Task: estimate the GGA-PBEsol result for HfZrIr6B (F-43m) (+1.5% biaxial strain in the (001) plane).
Answer: atomic volume 15 Å³ per atom

Task: estimate the HSE result for Al3InPAsSb2 (Cm).
Answer: atomic volume 27 Å³ per atom

Task: estimate the r²SCAN result for the indium gallium aluminum arsenide InGa₂Al₃As₆ (R3).
Answer: atomic volume 24 Å³ per atom

Task: estimate the r²SCAN result for intermetallic V₃Cr₇W₂ (Immm).
Answer: atomic volume 13 Å³ per atom

Q: What does HSE give for Ag₂AlBO₄ (I4̄)?
A: The atomic volume is 11 Å³ per atom.

Task: estimate the DFT-LDA result for HfCu2Zn (P4/mmm).
Answer: atomic volume 14 Å³ per atom

Task: estimate the r2SCAN+U result for CsPuTaO6 (Imma).
Answer: atomic volume 17 Å³ per atom

Q: What does r²SCAN give for Ba3Zn4Ge2 (C2/m)?
A: The atomic volume is 28 Å³ per atom.

Task: estimate the r2SCAN+U result for Ag₂B₂FeO₆ (P1̄).
Answer: atomic volume 11 Å³ per atom

Task: estimate the GGA-PBEsol result for InSb (P4/nmm).
Answer: atomic volume 28 Å³ per atom
When InSb (F-43m) is measured, the volume is 34.12 Å³/atom (diffraction).

Task: estimate the r²SCAN result for the strontium platinum indium germanide SrPt₂InGe (P4/nmm).
Answer: atomic volume 21 Å³ per atom

Task: estimate the GGA-PBEsol result for the scandium manganese boride ScMn₂B₆ (Immm) (no spin).
Answer: atomic volume 8 Å³ per atom